Simulation summary

Crystal  Symmetry  System  experimental value  Method  Result
YVO4  I41/amd  -  volume = 13.28 Å³/atom (diffraction)  DFT (PBE)  atomic volume 13.6 Å^3/atom
FeF3  #148  -  FeF3 (R-3c): volume = 12.98 Å³/atom (diffraction)  r²SCAN+U  atomic volume 14.1 Å^3/atom
SrBeS2  #122  -  -  r2SCAN meta-GGA  net magnetic moment μ 0.00 μB/atom
TaCo2Al  #123  -  -  DFT (PBEsol)  compression modulus 217 GPa
GaTe  R3m  sheet, 2 layers  -  DFT-LDA  cleavage energy 0.17 J m⁻²
Hf3Zr3PdBi2  #189  pair: Hf Zr  -  a learned potential  energy cost of the most favorable two-atom site exchange from a machine learning interatomic potential, in cells relaxed by that potential and not by DFT 0.23 eV; E(lowest other ordering) − E(crystal) from an ML potential (ML-relaxed cells without DFT relaxation, smallest cells only unless clearly negative in another) 26 meV atom⁻¹
CsPd5BiS2  #123  wavelength: 633, thickness: 10  -  r²SCAN+rVV10, from the optical spectrum  Drude plasma frequency 3.68 eV
NbMo3  #10  -  -  r2SCAN meta-GGA  near-Fermi-level density of states (DOS, window half-width ≈ 0.2 eV) 0.469 states/eV per atom; Fermi-surface average of vF 7.529 10⁵ m/s; isotropic shear modulus μ (Hill approximation) 106.8 GPa; E_VRH 280.1 GPa; ħω_p (directional average) 7.499 eV; direction-averaged ρλ 7.978 10⁻¹⁶ Ω m²